[lab-measured] InAgO2 (R-3m, hexagonal axes, Z = 3, powder XRD): volume of the conventional unit cell = 175.6 Å³, or 14.64 Å³ per atom
[lab-measured] Rb2NaAl3F12 (P21/m, Z = 2, diffraction): volume of the conventional unit cell = 488.6 Å³, or 13.57 Å³ per atom
[lab-measured] CaSi2 (CaSi2 type, R-3m, hexagonal axes, Z = 6): volume of the conventional unit cell = 399.7 Å³, or 22.21 Å³ per atom
[lab-measured] ZnP2 (P43212, 24 atoms per cell): volume of the conventional unit cell = 473.6 Å³, or 19.73 Å³ per atom
[lab-measured] Ni2Mo3N (P4132, 24 atoms per cell, diffraction): volume of the conventional unit cell = 292 Å³, or 12.17 Å³ per atom
[lab-measured] Mn7SiO12 (braunite, I41/acd, 160 atoms per cell): volume of the conventional unit cell = 1672 Å³, or 10.45 Å³ per atom
[lab-measured] Eu2B5ClO9 (Pnn2, Z = 4, diffraction): volume of the conventional unit cell = 835.3 Å³, or 12.28 Å³ per atom
[lab-measured] AlN (zincblende, F-43m, 8 atoms per cell, metastable polytype): volume of the conventional unit cell = 84.03 Å³, or 10.50 Å³ per atom
[lab-measured] ThAs2 (P4/nmm, Z = 2, diffraction): volume of the conventional unit cell = 143.2 Å³, or 23.86 Å³ per atom
[lab-measured] LaIr2Si2 (ThCr2Si2-type (low-temperature polymorph), I4/mmm, Z = 2, 300 K, powder XRD): volume of the conventional unit cell = 174.1 Å³, or 17.41 Å³ per atom
[lab-measured] VCdAgO4 (Pnma, 28 atoms per cell, diffraction): volume of the conventional unit cell = 372.3 Å³, or 13.30 Å³ per atom
[lab-measured] NaRbS (PbFCl type, P4/nmm, 6 atoms per cell): volume of the conventional unit cell = 166.7 Å³, or 27.78 Å³ per atom
[lab-measured] CH8BN (Pnma, 44 atoms per cell, single crystal, 150 K, single-crystal X-ray diffraction): volume of the conventional unit cell = 359.2 Å³, or 8.16 Å³ per atom
[lab-measured] TaAl3 (TiAl3 type (D0_22), I4/mmm, Z = 4, face-centred tetragonal cell): volume of the conventional unit cell = 252.5 Å³, or 15.78 Å³ per atom
[lab-measured] LiFePO4 (Pnma, 28 atoms per cell, powder X-ray diffraction): volume of the conventional unit cell = 291.5 Å³, or 10.41 Å³ per atom
[lab-measured] Cs2NaFeCl6 (Fm-3m, 40 atoms per cell, X-ray powder diffraction): volume of the conventional unit cell = 1103 Å³, or 27.58 Å³ per atom